Simulation summary

[PBEsol] hcp Mg (space group P63/mmc), +1.5% biaxial strain in the (10-10) plane: lowest optical-branch frequency at the BZ center (negative for an imaginary mode) = 117.5 cm⁻¹, electron-phonon interaction constant lambda = 0.249, electron mean free path at 300 K = 25.78 nm [measured: unstrained Mg (P63/mmc): electron–phonon coupling constant = 0.35]
[r²SCAN+U] Ni₂K₃O₅ (space group P-1, No. 2): crystal density = 3.23 g/cm^3, ΔE vs. competing phases = 68 meV per atom
[r2SCAN] Ti₇B₁₀C₂ (space group R-3m, No. 166): formation enthalpy = -1.08 eV per atom
[r²SCAN+rVV10 with independent particles and HSE06's gap, at long wavelengths] Ge2SeS (space group Pmn21), gap: HSE06, wavelength: 589, thickness: 500: index of refraction n(λ → ∞) at the independent-particle level = 3.38, long-wavelength birefringence in the independent-particle approximation = 0.062
[HSE06@PBE] α-quartz SiO2 (space group P3121): theoretical smallest valence-to-conduction band gap at the same k-point = 7.971 eV [measured: SiO2 (P42/mnm): optical gap = 8.75 eV (single crystal, 290 K, optical absorption threshold)]
[PBE+D3(BJ)] WSSe (space group P3m1, No. 156), +2.4% biaxial strain in the (0001) plane, other dimensions held: theoretical smallest valence-to-conduction band gap at the same k-point = 0.979 eV [measured: WSSe (alloy, P63/mmc): optical gap = 1.77 eV (1 layer, micro-photoluminescence peak)]
[PBEsol] Sr2Cu2Hg (space group R-3m), wavelength: 555, thickness: 10: colour coordinate b* = 13, chroma √(a*² + b*²) = 14, α_sol (flat surface) = 33 %, visible light transmittance of a film 10 nm thick = 48 %, width of the energy window where the principal components of Re ε differ in sign = 0.00 eV, reflectance difference between polarizations at 555 nm = 14 points
[the Bethe-Salpeter equation (on r²SCAN's bands)] CaZr(BO3)2 (space group R-3), gap: G0W0: BSE binding energy of the lowest singlet exciton = 1.307 eV, energy separation from S_1 to the first bright excitonic state = 0.000 meV, splitting between the lowest singlet and the first non-dark singlet = 0.000 meV, total oscillator strength of the lowest bright exciton = 0.22 per nm³, first bright exciton's oscillator strength in its most strongly absorbed polarisation = 0.6 per nm³, singlet–triplet energy gap ΔE_ST = 224.6 meV
[rev-vdW-DF2] ZnSnSSe (space group R3m, No. 160), isolated sheet, 2 layers: cleavage energy E_cl = 0.30 J/m^2
[r²SCAN+U fit to orders, Monte Carlo] Ni₂BaF₆ (space group Pnma, No. 62): antiferromagnetic ordering temperature T_N by total-energy mapping = 43 K
[r²SCAN linear response, Monte Carlo] Cs3Fe2Te4F (space group Imm2): T_N (linear response) = 496 K
[r²SCAN+rVV10] SrOsHgH6 (space group F-43m): volume = 10.6 Å³/atom
[PBEsol+SOC] TlH3 (space group Pm-3m): average DOS within approximately ±0.4 eV of the Fermi level = 0.137 states/eV per atom
[PBE] L10 PtZn (space group P4/mmm): crystal density = 14.82 g/cm^3, ΔE vs. competing phases = -116 meV per atom, cohesive energy of the solid = 3.88 eV per atom, DOS at the Fermi level = 0.23 per eV per atom
[r²SCAN+rVV10] Bi₂BaKO₆ (space group I-42m, No. 121): volume = 15.4 Å³/atom
[r2SCAN] PtCr₆W (space group Pm-3, No. 200), no spin: formation enthalpy = 0.30 eV per atom
[PBEsol] wurtzite SiC, +1.6% biaxial strain in the (0001) plane: cell parameter a = 3.127 Å, c-axis length = 5.034 Å, crystal density = 3.124 g/cm^3, average nearest-neighbor distance ⟨d_NN⟩ = 1.902 Å, minimum first-shell coordination distance d_min of C = 1.902 Å, distance from C to its farthest first-shell neighbor = 1.907 Å [measured: unstrained SiC (2H wurtzite, P63mc): density = 3.2 g/cm³ (single crystal, X-ray density, X-ray diffraction); unstrained SiC (α, wurtzite, P63mc): a = 3.081, c = 5.039 Å]
[PBE] NaIn2Pb (space group P4/mmm): crystal density = 6.89 g/cm^3, ΔE vs. competing phases = 3 meV per atom, cohesive energy of the solid = 2.26 eV per atom, DOS at the Fermi level = 0.40 per eV per atom
[PBE] Al₃GaSc₂N₆ (space group C2/m, No. 12), C2/m order with 57% unlike pairs: cell parameter a = 9.503 Å, b = 4.329 Å, c-axis length = 6.033 Å, crystal density = 4.561 g/cm^3, average nearest-neighbor distance ⟨d_NN⟩ = 2.101 Å
[PBEsol] ThRu4Sb12 (space group Im-3): mean linear thermal expansion coefficient at 300 K (full QHA, PBEsol) = 9.2 ppm/K, fraction of the positive thermal expansion canceled by negative-Grüneisen modes at 300 K (PBEsol) = 0.0 %
[PBEsol] D022 TiAl3 (space group I4/mmm), +1.5% biaxial strain in the (001) plane: lowest optical-branch frequency at the BZ center (negative for an imaginary mode) = 198.3 cm⁻¹, e-ph resistivity at 300 K (I ∥ ab) = 11.57 micro-ohm cm, phonon-limited resistivity along the c axis at 300 K = 11.91 micro-ohm cm, electron-phonon interaction constant lambda = 0.178, electron mean free path at 300 K = 13.24 nm [measured: TiAl3 (I4/mmm): resistivity = 20 μΩ cm (film, approximate value)]
[r2SCAN] OsLaSi(001) surface (space group P4/nmm, No. 129): workfunction = 2.23 eV
[HSE06] Zn₅PbP₂Br₆ (space group Pm, No. 6): theoretical minimum vertical gap between the valence and conduction bands = 2.71 eV
[r2SCAN] TiPN₃ (space group Pmc2₁, No. 26): crystal density = 3.34 g/cm^3